Computed values

With hybrid DFT (HSE06), we obtain for InAl3N4 in P3m1 (+2% uniaxial strain along [0001]) a calculated smallest direct gap of 2.366 eV.

Calculations on CsGeTaS5 in No. 2 (+3.6% equibiaxial strain in (001)) with hybrid DFT (HSE06) yield a calculated smallest direct gap of 2.096 eV.

Calculations on Sn2PtS6 in P-3m1 (on the lattice of Sn2PtSe6) with DFT (r2SCAN) yield a calculated smallest direct gap of 1.466 eV.

Calculations on HfZrO4 in Pmmn (+0.75% shear strain between [010] and [100]) with hybrid DFT (HSE06) yield a calculated smallest direct gap of 5.900 eV.

With GW (G0W0@PBE), we obtain for PI3 in No. 2 a calculated smallest direct gap of 3.216 eV.

With DFT (PBEsol), we obtain for ZrS2 in Fd-3m a calculated smallest direct gap of 0.280 eV.

Calculations on SnAsSe in No. 52 (in the GeAsSe lattice) with hybrid DFT (HSE06) yield a calculated smallest direct gap of 1.902 eV.

Calculations on Cu2HgBrCl2I in No. 1 (+1.6% equibiaxial strain in (001)) with hybrid DFT (HSE06) yield a calculated smallest direct gap of 1.732 eV, an energy relative to the unstrained cell of 0.972 meV/atom and a mean in-plane stress, positive in tension of 0.336 GPa.

With DFT (PBEsol), we obtain for BiNbO4 in No. 88 a calculated smallest direct gap of 3.037 eV. Experimentally, BiNbO4 (P-1) has a band gap of 3.36 eV (powder, diffuse reflectance).

Calculations on KRhSe2 in No. 164 with HLE17 yield a calculated smallest direct gap of 1.418 eV.

Calculations on Ba2Sr2As2O in No. 139 (in the Ba2Ca2As2O lattice) with hybrid DFT (HSE06) yield a calculated smallest direct gap of 0.933 eV.

Calculations on the Ba3Mg2As4(010) surface in No. 12 (slab thickness = 6.8 Å) with hybrid DFT (HSE06) (remark: doubtful: the gap is so narrow that the bands may be crossed or inverted) yield a calculated smallest direct gap of 0.104 eV.

Calculations on BaLaAuS3 in No. 63 (in the BaLaAgS3 lattice) with DD-r2SCANH yield a calculated smallest direct gap of 3.073 eV.

With HISS, we obtain for the TlCdBr3(001) surface in No. 62 (slab thickness = 15.2 Å) a calculated smallest direct gap of 4.384 eV.

With DFT (r2SCAN), we obtain for LiBC4N4 in No. 215 a calculated smallest direct gap of 6.928 eV.

Calculations on CClSb in No. 107 (under 1.5 GPa) with MS2 yield a calculated smallest direct gap of 2.166 eV.

With HISS, we obtain for GaAl3As3Sb in P3m1 a calculated smallest direct gap of 1.174 eV and a hole mass (harmonic mean over directions) of 0.266 m_e.

Calculations on MgLa2ZrO6 in R-3 (+1% biaxial strain in the (0001) plane) with WC yield a calculated smallest direct gap of 4.247 eV.

Calculations on a sheet of SnMoS4 (+0.8% biaxial strain in its plane) with HSE12s yield a calculated smallest direct gap of 0.262 eV.

Calculations on TeSbCl in No. 156 with PBEsol+D3 (remark: doubtful: it relaxed to a cell whose proportions differ from the given one's by over 8%) yield a calculated smallest direct gap of 0.695 eV.

Calculations on BaSnO3 in C2/m with DFT (r2SCAN) yield a calculated smallest direct gap of 2.946 eV. In experiments on BaSnO3 (cubic perovskite, Pm-3m), the smallest direct gap is 3.57 eV (single crystal, 300 K, STEM-EELS).

With AM05, we obtain for CsYLuF7 in No. 38 a calculated smallest direct gap of 6.606 eV.

With RS-DDH, we obtain for Sr2GeO4 in No. 139 (+2% equibiaxial strain in (001)) a calculated smallest direct gap of 5.721 eV.

With DFT (r2SCAN), we obtain for BaSr2Ti3O9 in No. 123 a calculated smallest direct gap of 2.525 eV.

With r2SCAN+D3(BJ)-ATM, we obtain for a freestanding sheet of Ca2CdI6 in No. 12 (2-layer-thick film) a calculated smallest direct gap of 3.250 eV.

With evGW0@r2SCAN, we obtain for elpasolite Cs2NaInF6 a calculated smallest direct gap of 9.855 eV.

With DFT (PBEsol), we obtain for InGa3BP5 in No. 160 (remark: doubtful: the gap is so narrow that the bands may be crossed or inverted) a calculated smallest direct gap of 0.142 eV.

Calculations on Zr3TiO8 in No. 215 with evGW@r2SCAN yield a calculated smallest direct gap of 6.168 eV.

Calculations on Rb2Na2MgZn3As4 in No. 42 with hybrid DFT (HSE06) yield a calculated smallest direct gap of 0.927 eV.

With hybrid DFT (HSE06), we obtain for Y2Si2O7 in No. 227 a calculated smallest direct gap of 6.864 eV.

With optB86b-vdW, we obtain for HfZr4Se10 in P-3m1 a calculated smallest direct gap of 1.032 eV.

Calculations on BeZnSeTe in No. 25 ([001] axis strained uniaxially by +1.5%) with DFT-LDA yield a calculated smallest direct gap of 1.351 eV.